DFT results

According to PET-OMat-S (machine-learned potential), half-Heusler ScPtSb in F$\bar{4}$3m has a volume per atom of 21.7 Å³ per atom.
According to r2SCAN+rVV10, Sb2Se2S in Pnma has a volume per atom of 27.0 Å³ per atom.
At the PET-OMAD-S (machine-learned potential) level, rhombohedral Ba$_3$Al$_3$SiGe$_2$H$_3$ in R3 shows a volume per atom of 20.6 Å³ per atom.
According to r2SCAN, cubic TiMo in Pm$\bar{3}$m has a volume per atom of 15.7 Å³ per atom.
According to PBEsol, cubic Li$_2$PdSb in F$\bar{4}$3m has a volume per atom of 15.6 Å³ per atom.
At the PET-MAD-S 1.6 (machine-learned potential) level, tetragonal TiNbC$_2$ in P4/mmm shows a volume per atom of 10.8 Å³ per atom.
At the PBEsol level, cubic AgNi$_2$Sn in Fm$\bar{3}$m shows a volume per atom of 14.1 Å³ per atom.
At the r2SCAN level, monoclinic TeO$_2$ in P2$_1$/c shows a volume per atom of 16.1 Å³ per atom. In experiments on TeO2 (P41212), the volume is 14.70 Å³/atom (diffraction).
According to r2SCAN+rVV10, hexagonal GdZn$_3$P$_3$ in P6$_3$/mmc has a volume per atom of 19.3 Å³ per atom.
According to r2SCAN, monoclinic Rb$_2$Pd$_5$O$_{10}$ in C2/m (no spin) has a volume per atom of 17.1 Å³ per atom.
According to PBEsol, BaHgO2 in P21212 has a volume per atom of 20.1 Å³ per atom. Experimentally, BaHgO2 (P6322) has a volume of 20.59 Å³/atom (diffraction).
At the r2SCAN+rVV10 level, tetragonal TlTaO$_2$I$_2$ in P4/mmm shows a volume per atom of 25.2 Å³ per atom.